DFT results

Experimentally, ILa5Pb3 (P63/mcm) has a volume of 31.68 Å³/atom (293 K, diffraction). According to r²SCAN, ILa5Pb3 (P63/mcm, No. 193) has a cell volume per atom of 33.7 A^3/atom.

According to PBEsol, As2K4Zn (R-3m, No. 166) (pressure: 1 GPa) (remark: doubtful) has a harmonic mean of the directional hole effective masses of 2.179 m₀.

At the PBE level, TaC/2.75 nm HfO2/0.5 nm SiO2 (O plane: 3 N, contact plane: 1 Nb + 3 Ru) shows a work of separation (WoS) of 5.26 J m-2.

According to WC, TiRuAl2 (F-43m) has a calculated smallest valence-to-conduction band gap at the same k-point of 0.463 eV.

At the MACE-MPA-0 (machine-learned potential) level, a neutral O vacancy (site 4 of 4) in MgZn3O4 (Pm) (32-atom cell, from the pure elements) shows a ΔEf of 4.64 eV.

According to r²SCAN+rVV10, AlCOSc (P63mc, No. 186) has a net spin moment of 0.00 Bohr magnetons per atom.

At the r²SCAN+rVV10 level, MgScTi2O6 (R3) shows a density of 4.12 g/cm^3, an E_coh of 6.68 eV/atom and an electronic density of states at the Fermi level N(EF) of 0.179 per eV per atom.

According to PBE, BaCu2Si2 (I4/mmm, No. 139) has a cell volume per atom of 19.1 A^3/atom.

At the r²SCAN+rVV10 level, Cu2MnSn (Fm-3m, No. 225) shows an enthalpy of formation of -0.01 eV/atom.

According to PBE+D3(BJ), a sheet of TiS2 (P-3m1) (2 layers) has a cleaving energy of 0.56 J m-2.

According to HSE06, AuBaH (P-6m2, No. 187) has a calculated bandgap of 2.11 eV.

According to r²SCAN+U, HgNbO3 (R-3, No. 148) has a density of 5.32 g/cm^3 and a ΔE vs. competing phases of 62 meV per atom.

According to optB88-vdW, Te3Th (P21/m, No. 11) has a cell volume per atom of 36.1 A^3/atom.

At the r²SCAN level, FLi2Pd (R-3m, No. 166) shows a cell volume per atom of 10.9 A^3/atom.

At the PBE+D3(BJ) level, an isolated sheet of SSeZr (P3m1, No. 156) (layer count 5) shows a cleaving energy of 0.47 J m-2.

At the r²SCAN+rVV10 level, BiNa2Pb (Fm-3m, No. 225) shows a net spin moment of 0.00 Bohr magnetons per atom.

Measurements on unstrained CuSn (P63/mmc) find a volume of 19.33 Å³/atom (diffraction). At the SevenNet-0 (machine-learned potential) level, NiAs-type CuSn (P63/mmc, No. 194) (uniaxially strained by +1% along [0001]) shows a cell volume per atom of 19.4 A^3/atom.

At the HSE06 level, HfHgO3 (R-3c, No. 167) shows a calculated Eg^dir of 2.81 eV.

According to HSE06, chalcopyrite AlLiTe2 has a calculated bandgap of 3.08 eV.

According to PBEsol, Al3NP2 (Imm2, No. 44) (remark: doubtful: the gap is so narrow that the bands may be inverted) has a harmonic mean of the directional hole effective masses of 0.499 m₀.

When unstrained TiC (Fm-3m) is measured, the resistivity is 68 μΩ cm (295 K, handbook value). According to PBEsol, rock-salt TiC (Fm-3m) (+1.12% shear strain between [110] and [001]) has an intrinsic resistivity at 300 K of 12.3 μΩ-cm.

In experiments on O4SnW (phase not stated), the formation enthalpy is -1163 kJ/mol, or -2.009 eV/atom (298 K). At the r²SCAN+rVV10 level, O4SnW (I41/a, No. 88) shows an enthalpy of formation of -1.98 eV/atom.

According to PW91, Li2NbO6Sb (R-3, No. 148) has a calculated smallest valence-to-conduction band gap at the same k-point of 3.160 eV.

According to PBE, BCo2Fe (Pmc21, No. 26) has a cell volume per atom of 9.5 A^3/atom.